Values from experiment

- AgInSe2 (chalcopyrite, I-42d, Z = 4): cell volume (lab-measured) 432 Å³
- AgSm3SiS7 (hexagonal, P63, 24 atoms per cell): cell volume (lab-measured) 499.1 Å³
- TiPt (Pm-3m, Z = 1, diffraction): cell volume (lab-measured) 32.52 Å³
- Fe3Se4 (C2/m, 14 atoms per cell, diffraction): cell volume (lab-measured) 247.9 Å³
- BaSnSi3O9 (pabstite, P-6c2, 28 atoms per cell, synthetic): cell volume (lab-measured) 386.8 Å³
- MgP2H16O10 (I41/acd, Z = 8, diffraction): cell volume (lab-measured) 2175 Å³
- B12P2 (rhombohedral, R-3m, hexagonal axes, Z = 3, ceramic, hexagonal setting, powder X-ray diffraction): cell volume (lab-measured) 368.8 Å³
- VS (NiAs type, P63/mmc, Z = 2): cell volume (lab-measured) 55.84 Å³
- V2FeAgO7 (P-1, 22 atoms per cell, 293 K, diffraction): cell volume (lab-measured) 284.4 Å³
- SrLa2Al2O7 (I4/mmm, Z = 2, X-ray diffraction): cell volume (lab-measured) 287.1 Å³
- Sr3Ce(PO4)(CO3)3 (daqingshanite-(Ce), trigonal, R3m, hexagonal axes, 63 atoms per cell, single crystal): cell volume (lab-measured) 808.2 Å³
- Ba2ZnGe2S6O (P-421m, 24 atoms per cell, diffraction): cell volume (lab-measured) 598.9 Å³
- MgZrP2H8O12 (P-1, Z = 2, diffraction): cell volume (lab-measured) 472.8 Å³
- BeTe (F-43m, 8 atoms per cell): cell volume (lab-measured) 177.7 Å³
- NiH14SO11 (P212121, 108 atoms per cell, diffraction): cell volume (lab-measured) 956 Å³
- C4H4F2IN (P21/c, Z = 4, 90 K, diffraction): cell volume (lab-measured) 637.5 Å³